HSE06 with spin–orbit coupling gives α-MoTe2 an undoped thermopower at 600 K with ∇T along a of -182 μV/K, an undoped thermopower at 900 K with ∇T along a of -124 μV/K, an intrinsic c-axis thermopower at 600 K of -789 μV/K and an intrinsic c-axis thermopower at 900 K of -580 μV/K. DFT-r2SCAN predicts that Rb3GdSc2O6 [P63/mcm] (remark: the magnetic order is undecided) has a net spin moment of 0.58 μB/atom. DFT-HSE06 gives the (101) surface of Ba2SrBN3 [P4/mmm] (terminated by a half layer of Sr, with Ba beneath, from the bulk band edges) (remark: The ionisation energy lies outside the usual range, so it may be wrong) a surface electron affinity of -0.34 eV. RPA@r2SCAN predicts that LiBO2 [C2/c] has an E_f of -2.51 eV per atom. Experimentally, LiBO2 (monoclinic, P21/c) has a formation enthalpy of -1019.2 kJ/mol (298 K). r2SCAN+rVV10 gives amorphous Ge20Te58Se22 (remark: a learned potential made the glass; this method failed its lab check; its conductivities tend to be low) a vibrational thermal conductivity at 100 K in the Allen–Feldman model of 0.116 W m⁻¹ K⁻¹, a vibrational thermal conductivity at 150 K in the Allen–Feldman model of 0.120 W m⁻¹ K⁻¹, a vibrational thermal conductivity at 200 K in the Allen–Feldman model of 0.122 W m⁻¹ K⁻¹, a vibrational thermal conductivity at 250 K in the Allen–Feldman model of 0.123 W m⁻¹ K⁻¹, a vibrational thermal conductivity at 400 K in the Allen–Feldman model of 0.123 W m⁻¹ K⁻¹ and a vibrational thermal conductivity at 500 K in the Allen–Feldman model of 0.124 W m⁻¹ K⁻¹. DFT-r2SCAN predicts that Rb2CdZn2O4 [C2/m] has an average Bader charge of Rb of 0.83 e, an average Bader charge of Cd of 1.17 e, an average Bader charge of Zn of 1.18 e and an average Bader charge of O of -1.30 e. SevenNet-l3i5 (machine-learned potential) predicts that SrCl2 [P63/mmc] has an atomic volume of 26.1 Å³/atom. In the lab, SrCl2 (Fm-3m) shows a volume of 28.23 Å³/atom (diffraction). r2SCAN+rVV10 predicts that K2Nd3Te2Se2S [R3m] has a polarization contrast in reflectance at 633 nm of 37 points.